Computed values

[PBEsol] Au2Ba (#191), biaxially strained by +1% in the (10-10) plane: average DOS within approximately ±0.2 eV of the Fermi level = 0.341 states/eV per atom, mean carrier speed at the Fermi energy = 6.074 10⁵ m/s, ħω_p (directional average) = 4.233 eV, direction-averaged ρλ = 22.40 10⁻¹⁶ Ω m², E_strain = 0.787 meV per atom, mean in-plane stress σ_∥ (positive = tensile) = 0.513 GPa
[PBE] Al2TaZr (#123): average DOS within approximately ±0.2 eV of the Fermi level = 0.571 states/eV per atom
[PBEsol] Au (Fm-3m): average DOS within approximately ±0.2 eV of the Fermi level = 0.284 states/eV per atom, mean carrier speed at the Fermi energy = 13.35 10⁵ m/s, modulus of rigidity (Hill average) = 23.78 GPa, Young's modulus E in the Hill approximation = 68.26 GPa, elastic constant C11 = 193.7 GPa, elastic constant C12 = 167.3 GPa [expt.: shear modulus = 27.9 GPa (polycrystal, cast block, average over directions, torsion), Young's modulus = 78 GPa (fcc), C11 = 190 GPa, C12 = 162.98 GPa (single crystal, 296.5 K)]
[r2SCAN+D3(BJ)] InGaPSb (P4mm), on the lattice of InGaAsSb: average DOS within approximately ±0.2 eV of the Fermi level = 0.351 states/eV per atom, mean carrier speed at the Fermi energy = 8.209 10⁵ m/s
[r²SCAN] Al2Ta3HfC2 (#156): average DOS within approximately ±0.2 eV of the Fermi level = 0.305 states/eV per atom, modulus of rigidity (Hill average) = 130.9 GPa, Young's modulus E in the Hill approximation = 320.1 GPa, elastic constant C11 = 355.8 GPa, elastic constant C12 = 110.9 GPa, elastic constant C13 = 116.7 GPa
[PBEsol] Hf2CSn (P63/mmc), on the lattice of Nb2CSn: average DOS within approximately ±0.2 eV of the Fermi level = 0.318 states/eV per atom
[r²SCAN] Ti2CGe MAX phase (#194), at 12 GPa: average DOS within approximately ±0.2 eV of the Fermi level = 0.359 states/eV per atom
[PBE] TiP-type zirconium monoarsenide, +3.6% biaxial (0001) strain at constant perpendicular cell length: average DOS within approximately ±0.2 eV of the Fermi level = 0.359 states/eV per atom
[PBEsol] Ir3Ni (#123): average DOS within approximately ±0.2 eV of the Fermi level = 1.118 states/eV per atom, mean carrier speed at the Fermi energy = 4.070 10⁵ m/s, modulus of rigidity (Hill average) = 195.3 GPa, Young's modulus E in the Hill approximation = 491.9 GPa, elastic constant C11 = 637.1 GPa, elastic constant C12 = 177.3 GPa
[r²SCAN] CaZn5 (P6/mmm), on the lattice of YZn5: average DOS within approximately ±0.2 eV of the Fermi level = 0.311 states/eV per atom
[PBE] beta-LiAl (Fd-3m): average DOS within approximately ±0.2 eV of the Fermi level = 0.176 states/eV per atom, mean carrier speed at the Fermi energy = 5.498 10⁵ m/s
[PBE] anti-CdI2-type tantalum hemicarbide: average DOS within approximately ±0.2 eV of the Fermi level = 0.235 states/eV per atom, mean carrier speed at the Fermi energy = 4.496 10⁵ m/s
[AM05] face-centered cubic potassium: average DOS within approximately ±0.2 eV of the Fermi level = 0.771 states/eV per atom, mean carrier speed at the Fermi energy = 8.051 10⁵ m/s, modulus of rigidity (Hill average) = 1.24 GPa, Young's modulus E in the Hill approximation = 3.32 GPa, elastic constant C11 = 3.92 GPa, elastic constant C12 = 3.22 GPa [expt.: K (bcc, Im-3m): shear modulus = 1.3 GPa, Young's modulus = 3.6 GPa]
[LDA] WC-type zirconium monosulfide: average DOS within approximately ±0.2 eV of the Fermi level = 0.140 states/eV per atom
[PBE] RuMoWTa (#216): average DOS within approximately ±0.2 eV of the Fermi level = 0.757 states/eV per atom, mean carrier speed at the Fermi energy = 4.012 10⁵ m/s
[PBE] SrGe4 (I4/mmm) (remark: doubtful): average DOS within approximately ±0.2 eV of the Fermi level = 0.371 states/eV per atom